DFT results

Formula & Space group & Case & Method & Result & expt. \\
\hline
monoclinic CuAgAl & No. 12 & - & r²SCAN & convex hull distance ΔE$_{hull}$ 84 meV/atom; atomisation energy per atom 3.53 eV/atom; total density of states (TDOS) at E$_{F}$ 0.24 per eV per atom; band value of the electronic specific heat coefficient 1.68 mJ/(mol K²); volumetric mass density 7.59 g cm⁻³ & - \\
HfTaTi2O8 & C2/m & - & PBEsol+DMFT & Sommerfeld coefficient γ 35.75 mJ/(mol K²) & - \\
MnH₂Se₂ & C2/m & - & r2SCAN+rVV10 & convex hull distance ΔE$_{hull}$ 23 meV/atom; atomisation energy per atom 3.10 eV/atom; total density of states (TDOS) at E$_{F}$ 0.09 per eV per atom; band value of the electronic specific heat coefficient 1.05 mJ/(mol K²); volumetric mass density 3.83 g cm⁻³ & - \\
triclinic CuV$_{2}$O$_{6}$ & No. 2 & - & harmonic phonons (r2SCAN+U, with PBEsol+U's Born charges) & zero-point energy (r2SCAN+U) 75.8 meV/atom; vibrational entropy at 298 K (r2SCAN+U) 168.3 J/(mol K); vibrational heat capacity C$_{v}$ at 298 K from r2SCAN+U harmonic phonons 162.0 J/(mol K) & heat capacity = 175.1 J/(mol K) (powder, 320 K, DSC) \\
tetragonal Ca$_{2}$Rh$_{3}$CuSn$_{4}$ & No. 115 & - & r²SCAN & convex hull distance ΔE$_{hull}$ 73 meV/atom; atomisation energy per atom 4.28 eV/atom; total density of states (TDOS) at E$_{F}$ 0.54 per eV per atom; band value of the electronic specific heat coefficient 12.8 mJ/(mol K²); volumetric mass density 7.19 g cm⁻³; formation enthalpy with spin-orbit coupling -0.537 eV/atom & - \\
PtAlO2 & R-3m & - & r²SCAN & convex hull distance ΔE$_{hull}$ 0.0 meV/atom; atomisation energy per atom 5.94 eV/atom; total density of states (TDOS) at E$_{F}$ 0.12 per eV per atom; band value of the electronic specific heat coefficient 1.16 mJ/(mol K²); volumetric mass density 10.17 g cm⁻³; formation enthalpy with spin-orbit coupling -2.198 eV/atom & - \\
orthorhombic La$_{3}$Pd$_{2}$Au$_{9}$ & No. 71 & - & r²SCAN & convex hull distance ΔE$_{hull}$ 43 meV/atom; atomisation energy per atom 4.33 eV/atom; total density of states (TDOS) at E$_{F}$ 0.33 per eV per atom; band value of the electronic specific heat coefficient 11.1 mJ/(mol K²); volumetric mass density 13.33 g cm⁻³; formation enthalpy with spin-orbit coupling -0.706 eV/atom & - \\
tetragonal Ti$_{4}$NbCo & No. 123 & +2.25% shear strain between [001] and [100] & PBEsol+DMFT & Sommerfeld coefficient γ 20.634 mJ/(mol K²) & - \\